Simulation summary

[DFT-HSE06] CrO₇P₂ in C2: computed direct band gap = 1.96 eV
[r2SCAN+rVV10] KLi2Tl3I6 in C2/m: computed direct band gap = 2.96 eV, computed Eg (with SOC) = 2.50 eV
[DFT-HSE06] AgCrS2 in P63mc: computed direct band gap = 2.50 eV
[DFT-HSE06] ZnMo2O4 in P-1: computed direct band gap = 1.08 eV
[DFT-HSE06] C₁₁H₁₆O₈ in P2₁: computed direct band gap = 4.20 eV, computed Eg (with SOC) = 4.20 eV
[r2SCAN+U] V2WO6 in P321: computed direct band gap = 0.61 eV
[DFT-r2SCAN] InNa₂O₁₂ScSi₄ in C2: computed direct band gap = 5.24 eV
[DFT-r2SCAN] N₄Sc₂W in Pmma: computed direct band gap = 1.14 eV
[DFT-HSE06] K₂Li₂Se₄Ti in I4̄2m: computed direct band gap = 3.42 eV, computed Eg (with SOC) = 3.21 eV
[DFT-HSE06] C₈H₁₆N₂O₂ in P2₁/c: computed direct band gap = 5.53 eV, computed Eg (with SOC) = 5.53 eV
[DFT-HSE06] O₉Sm₂Zr₃ in P1̄ (remark: 4f levels left out): computed direct band gap = 5.36 eV, computed Eg (with SOC) = 5.25 eV
[DFT-HSE06] Ca2PdO3 in Immm: computed direct band gap = 2.36 eV, computed Eg (with SOC) = 2.00 eV
[DFT-HSE06] ordered Rb₁.₅K₀.₅MoO₄ in P3̄m1: computed direct band gap = 6.14 eV, computed Eg (with SOC) = 6.14 eV
[r2SCAN+U] murdochite-type Mg₆MnO₈: computed direct band gap = 3.48 eV
[r2SCAN+U+rVV10] Br₆LiRb₂Ti in C2/m: computed direct band gap = 1.51 eV
[DFT-HSE06] C₁₃H₂₄N₂O in P2/c: computed direct band gap = 6.21 eV, computed Eg (with SOC) = 6.17 eV
[DFT-HSE06] Cs₂SSe₂Sn₂ in C2/m: computed direct band gap = 1.01 eV, computed Eg (with SOC) = 0.85 eV, computed minimum direct band gap with spin-orbit coupling = 0.98 eV
[DFT-r2SCAN] IrMgO₆Sr₃ in R3̄c: computed direct band gap = 0.21 eV
[DFT-HSE06] Se₄SiSr₂ in P2₁/m: computed direct band gap = 3.18 eV, computed Eg (with SOC) = 3.07 eV
[DFT-HSE06] BaCuV2O7 in Pnma: computed direct band gap = 3.97 eV
[DFT-HSE06] CoO₅ScSr₂ in P2₁: computed direct band gap = 3.43 eV
[DFT-HSE06] monazite-type CrO₄Sr: computed direct band gap = 4.31 eV, computed Eg (with SOC) = 4.28 eV [lab value: band gap 2.44 eV]
[GW (G0W0@r2SCAN)] antifluorite Mg₂Si: computed direct band gap = 2.68 eV, renormalisation factor Z at the valence-band maximum = 0.75, spectral weight of the quasiparticle peak at the CBM = 0.77 [lab value: smallest direct gap 2.17 eV (roughly, at 77 K, by reflectivity)]
[DFT-HSE06] Cs₂Cu₃F₁₂V in C2/m: computed direct band gap = 3.36 eV
[DFT-HSE06] C₁₂H₁₁BrO₄ in P1̄: computed direct band gap = 2.77 eV, computed Eg (with SOC) = 2.77 eV
[DFT-HSE06] K3OAt in Pm-3m: computed direct band gap = 1.92 eV, computed Eg (with SOC) = 1.89 eV, computed minimum direct band gap with spin-orbit coupling = 1.89 eV
[GW (G0W0@HSE06)] AsHgInSe in R3m: computed direct band gap = 0.30 eV, renormalisation factor Z at the valence-band maximum = 0.73, spectral weight of the quasiparticle peak at the CBM = 0.75
[DFT-HSE06] La3Cu3Sb4 in I-43d: computed direct band gap = 0.56 eV, computed Eg (with SOC) = 0.41 eV, computed minimum direct band gap with spin-orbit coupling = 0.46 eV
[DFT-HSE06] B₅BrCa₂O₉ in Pnn2: computed direct band gap = 7.08 eV, computed Eg (with SOC) = 6.98 eV
[DFT-r2SCAN] Tl2Ag5F12 in P-1: computed direct band gap = 0.55 eV, computed Eg (with SOC) = 0.49 eV
[r2SCAN+U+rVV10] BiCoO₆Y in P1̄: computed direct band gap = 0.38 eV
[DFT-HSE06] BCsP₄Si₃ in P2₁/m: computed direct band gap = 0.38 eV, computed Eg (with SOC) = 0.35 eV